Simulation summary

Task: estimate the r²SCAN+rVV10 result for Tl2ZnGeTe4 in I-42m, #121.
Answer: E_f -0.33 eV per atom

Task: estimate the DFT-r2SCAN result for Sc5MoN6 in P-1, #2.
Answer: volume 11.1 Å3/atom

Q: What does DFT-r2SCAN give for Hf2GaAl in Amm2?
A: The shear modulus G is 75.2 GPa, the Young's modulus is 189 GPa, the Poisson's ratio is 0.25, the density ρ is 10.2 g/cc, the bulk modulus is 127 GPa and the universal elastic anisotropy index is 1.4.

Task: estimate the DFT-HSE06 result for ZnMoN2 in P63/mmc, #194 (+1.5% biaxial strain in the (10-10) plane).
Answer: lowest ω_opt(Γ) (< 0 if imaginary) 56.29 cm⁻¹

Q: What does r²SCAN+rVV10 and r²SCAN give for Ge2O3(SO4) in Pmn21, #31?
A: The wavenumber of the most intense infrared band is 850 cm⁻¹, the infrared intensity I_IR of the strongest IR-active phonon is 991 km/mol, the total IR intensity is 5394 km/mol and the largest ω_LO among the polar modes is 1437 cm⁻¹.

Q: What does vdW-DF2 give for LaAuCdAs2 in P3m1, #156?
A: The calculated energy band gap is 0.00 eV.

Task: estimate the DFT-r2SCAN result for Zr2MnNi9 in P4/mmm, #123.
Answer: plasma frequency 3.29 eV, root mean square (RMS) electron velocity on the Fermi surface 3.60 ×10⁵ m/s, resistivity–mean free path product (ρλ) 19.8 ×10⁻¹⁶ Ω m², smallest intraband plasma frequency 2.55 eV, ω_p,max 3.61 eV and product of bulk resistivity and mean free path (ρ_0λ) along the optimal axis 16.1 ×10⁻¹⁶ Ω m²

Task: estimate the DFT-HSE06 result for a complex of titanium substituting for hafnium and a hafnium vacancy in zircon-type HfSiO4 (remark: Ti_Hf–v_Hf(-5) may not be converged; shallow levels aren't counted).
Answer: minimum stable charge -5 e

Q: What does DFT-r2SCAN give for Sr2MgAu4Zn3 in P-4m2, #115?
A: The reflectance dip wavelength is 630 nm and the R at the reflectance dip is 71 %.

Task: estimate the DFT-r2SCAN result for UOs2 in P63/mmc, #194.
Answer: real part of the dielectric constant at a wavelength of 633 nm 0.56 and imaginary dielectric function ε_2(633 nm) 37

Task: estimate the r²SCAN+rVV10 result for Al(C4O4)(OH)·3H2O in P-1.
Answer: 44 component of the elastic stiffness tensor in Voigt notation 21.7 GPa, 55 component of the elastic stiffness tensor in Voigt notation 14.9 GPa, 66 component of the elastic stiffness tensor in Voigt notation 11.2 GPa, 14 component of the elastic stiffness tensor in Voigt notation -3.7 GPa, 15 component of the elastic stiffness tensor in Voigt notation 1.3 GPa and 16 component of the elastic stiffness tensor in Voigt notation 6.8 GPa

Task: estimate the DFT-r2SCAN result for La6MnGe2S14 in P3, #143.
Answer: pressure derivative of the band gap -21.6 meV/GPa, calculated slope of E_g versus the natural logarithm of volume 1.38 eV, calculated logarithmic volume derivative of the minimum direct bandgap 1.09 eV, normalized volume derivative of the magnetic moment, (V/M)(dM/dV) 0.02 and bulk modulus 64.1 GPa

Task: estimate the DFT-r2SCAN result for Ce2Ir3Cu in R-3m.
Answer: Im ε_inter at ħω = 0.5 eV 112, Im ε_inter at ħω = 0.75 eV 80, Im ε_inter at ħω = 1 eV 58, Im ε_inter at ħω = 1.25 eV 51, Im ε_inter at ħω = 1.5 eV 38 and Im ε_inter at ħω = 2 eV 28

Task: estimate the r²SCAN shifted to the HSE06 gap result for LiP4N7 in Pmn21.
Answer: static refractive index n(0) 1.92, high-frequency dielectric constant 3.69, n(589 nm) 1.95, birefringence Δn at long wavelengths 0.034, Δn at 589 nm 0.036 and constringence 46

Task: estimate the rev-vdW-DF2 result for 1T-TaS2 in P-3m1, #164.
Answer: volume 19.2 Å3/atom
Experiment gives TaS2 (Fmm2) a volume of 35.06 Å³/atom (diffraction).

Task: estimate the DFT-HSE06 result for Rb2CuZn3F12 in P21/m.
Answer: calculated energy band gap 0.00 eV

Q: What does DFT-r2SCAN give for CaAu5Zn in I-4m2?
A: The ⟨q_Bader⟩(Ca) is 1.49 e, the ⟨q_Bader⟩(Au) is -0.42 e and the ⟨q_Bader⟩(Zn) is 0.63 e.

Task: estimate the r²SCAN+D3(BJ)-ATM result for RbTlS in R3m, #160.
Answer: calculated energy band gap 1.88 eV

Q: What does DFT-r2SCAN give for InGaF4 in Cmcm, #63?
A: The high-frequency dielectric constant is 3.03, the refractive index (RI) is 1.74, the birefringence is 0.164, the sub-bandgap reflectance is 0.073, the electronic polarizability volume is 9.13 Å³ per formula unit and the largest ω_LO among the polar modes is 597 cm⁻¹.

Q: What does DFT-PBEsol give for CaMg3 in Fm-3m, #225?
A: The D(E) averaged from about 0.2 eV below to about 0.2 eV above E_F is 0.583 states/eV per atom, the Fermi velocity averaged over the Fermi surface is 6.239 10⁵ m/s, the G_VRH is 17.31 GPa, the Young's modulus (Voigt–Reuss–Hill average) is 43.93 GPa, the elastic stiffness coefficient c11 is 41.25 GPa and the elastic stiffness coefficient c12 is 26.90 GPa.

Task: estimate the r²SCAN+rVV10 result for BaTa2Se6 in P-31m, #162.
Answer: energy separation ΔE to the next valence band 0.00 eV

Q: What does DFT-r2SCAN give for Zr6Bi2Te in Amm2, #38 (remark: metallic, and in good metals electrons carry most of the heat)?
A: The B/G is 2.66, the longitudinal elastic wave velocity (v_l) is 4.36 km/s, the v_t is 2.18 km/s, the Debye-averaged speed of sound is 2.44 km/s, the Debye temperature (Θ_D) is 254 K and the minimum phonon thermal conductivity is 0.59 W m⁻¹ K⁻¹.

Q: What does DFT-r2SCAN give for CuAuGa in Ama2, #40?
A: The Im ε_inter at ħω = 0.5 eV is 41, the Im ε_inter at ħω = 0.75 eV is 42, the Im ε_inter at ħω = 1 eV is 44, the Im ε_inter at ħω = 1.25 eV is 29, the Im ε_inter at ħω = 1.5 eV is 22 and the Im ε_inter at ħω = 2 eV is 15.

Task: estimate the DFT-r2SCAN result for ZrTi4Rh in C2/m, #12.
Answer: average Bader volume per Zr atom 17.1 Å3, average Bader volume per Ti atom 14.9 Å3 and average Bader volume per Rh atom 27.2 Å3

Task: estimate the r²SCAN+rVV10 result for C7H5O2I in P21, #4.
Answer: B/G 2.70, longitudinal elastic wave velocity (v_l) 2.98 km/s, v_t 1.48 km/s, Debye-averaged speed of sound 1.67 km/s, Debye temperature (Θ_D) 220 K and minimum phonon thermal conductivity 0.65 W m⁻¹ K⁻¹

Task: estimate the r²SCAN+rVV10 result for Pm-3m Ca3SnO(110) on Fm-3m CaS(100).
Answer: work of separation 0.597 J/m2, minimum atom–atom distance between film and substrate 2.71 angstrom and interface dipole barrier 0.156 eV

Task: estimate the PBEsol with the coupling to phonons result for LiSc2O3 in P-3m1.
Answer: Sommerfeld constant γ 6.31 mJ/(mol K²)

Task: estimate the r²SCAN+rVV10 result for a-As29In17Se54 (remark: a learned potential made the glass).
Answer: density ρ 4.94 g/cc

Task: estimate the DFT-r2SCAN result for CaScIrO6 in P-31c, #163 (at 300 K).
Answer: phonon thermal conductivity along the a axis 5.3 W m⁻¹ K⁻¹, phonon thermal conductivity along b 5.3 W m⁻¹ K⁻¹ and lattice thermal conductivity along [001] 3.0 W m⁻¹ K⁻¹

Q: What does DFT-r2SCAN give for Zr3TiIn2 in Cmmm, #65?
A: The DOS at E_F is 0.76 per eV per atom.

Q: What does DFT-PBEsol give for AlGa3S2Se4 in Cm, #8 (remark: without LO-TO splitting)?
A: The maximum zone-center phonon frequency (no LO-TO splitting) is 471 cm⁻¹.

Q: What does r²SCAN+U give for CoGaTeO6 in P42nm, #102?
A: The high-frequency dielectric constant is 5.17, the ionic dielectric constant is 5.83, the refractive index (RI) is 2.27, the birefringence is 0.176, the sub-bandgap reflectance is 0.151 and the electronic polarizability volume is 12.5 Å³ per formula unit.